First-principles data

Sc4SnGeC2 (P-6m2) by r²SCAN => (ρλ)_max (worst transport axis) 863 ×10⁻¹⁶ Ω m²
LaZrZn17 (R3m) by r²SCAN => modulus of rigidity (G) 64.7 GPa, elastic modulus (E) 159 GPa, Poisson's ratio 0.23, D_calc 7.59 g/cm³, bulk modulus −V(∂P/∂V) 98.6 GPa, universal anisotropic index 0.02
Nb5Ge3B (P63/mcm) by r²SCAN => elastic stiffness constant C11 371 GPa, elastic stiffness constant C12 126 GPa, elastic stiffness constant C13 116 GPa, elastic stiffness constant C33 336 GPa, elastic stiffness constant C44 118 GPa
Ca8Pd2In (C2/m) by r²SCAN (remark: elastically unstable) => elastic stiffness constant C44 11.8 GPa, elastic stiffness constant C55 18.5 GPa, elastic stiffness constant C66 -0.9 GPa, elastic stiffness constant C15 -1.4 GPa, elastic stiffness constant C25 0.7 GPa, elastic stiffness constant C35 1.3 GPa
KAlSiO4 (P31c) by r²SCAN => energy above the convex hull 0.0 meV atom⁻¹, E_coh 5.95 eV/atom, D_calc 2.61 g/cm³; vs expt.: KAlSiO4 (kaliophilite (synthetic)): density = 2.641 g/cm³ (298 K)
KTlPuBr6 (P-31c) by r2SCAN+rVV10 => energy above the convex hull 50 meV atom⁻¹, E_coh 3.29 eV/atom, D_calc 4.71 g/cm³, ΔH_f (incl. SOC) -1.518 eV/atom
Mn5O8 (C2/m) by r2SCAN+U => E_form -1.98 eV/atom
MnCo4InAl2 (I4/mmm) by r²SCAN (remark: the magnetic order is undecided) => net magnetization 0.00 μB per atom
La4Zn7Ge6 (C2/m) by r²SCAN => (ρλ)_max (worst transport axis) 51.3 ×10⁻¹⁶ Ω m²
AgPt2Se4 (P2/m) by r²SCAN => elastic stiffness constant C46 -7.0 GPa
thallium iodide (010) [Cmcm]/SiC2N4(111) [Pn-3m] junction by r2SCAN+rVV10 with HSE06 band edges => valence band offset (TlI relative to SiC2N4) 1.11 eV
Nb2IrSi2 (C2/m) by r²SCAN => reflectance at a wavelength of 450 nm 53 %, reflectance at a wavelength of 550 nm 54 %, reflectance at a wavelength of 633 nm 56 %, reflectance at a wavelength of 650 nm 55 %
Fe2MnSi (Fm-3m) by r²SCAN => bulk modulus B 223 GPa
Sc2Hf2O7 (Fd-3m) by r²SCAN => m_e* 0.69 m₀
zinc-blende ZnPo by HSE06+D3 => cell volume per atom 30.4 Å³ per atom; vs expt.: volume = 31.39 Å³/atom (diffraction)
Zn3SSe2 (P3m1) by r²SCAN => direction-averaged hole mass m_h (harmonic mean) 0.365 m₀
NaInP2O7 (P21/c) by r²SCAN (remark: without LO-TO splitting) => highest optical phonon frequency at Γ 1249 cm-1
Sc2Ni5B4 (C2) by r²SCAN => E_form -0.53 eV/atom
HgSe0.119Te0.881 (P3221), random alloy by HSE => computed band gap 1.03 eV
La3Ni (Pnma) by r²SCAN => (ρλ)_max (worst transport axis) 27.1 ×10⁻¹⁶ Ω m², current spin polarisation P 3 %
C18H14BrNO (P21) by HSE => computed smallest direct band-gap energy E_g,dir 2.49 eV, computed SOC-corrected band gap 2.47 eV
Y3CuGeS7 (P63), Mn on the Cu site by HSE => (2+/+) thermodynamic transition level above the valence band edge 0.05 eV, (2+/+) thermodynamic transition level below the conduction band edge 2.81 eV, (+/3-) thermodynamic transition level above the valence band edge 2.42 eV, (+/3-) thermodynamic transition level below the conduction band edge 0.44 eV
C12H22O4Pb (lead caproate) (P-1) by r2SCAN+rVV10 => hole effective mass along b 1.1 m₀, m_h* along a 32 m₀
MgIn2S4 (magnesium thioindate) (I-42m) by r2SCAN+rVV10 => cell volume per atom 24.9 Å³ per atom; vs expt.: MgIn2S4 (Fd-3m): volume = 21.80 Å³/atom (diffraction)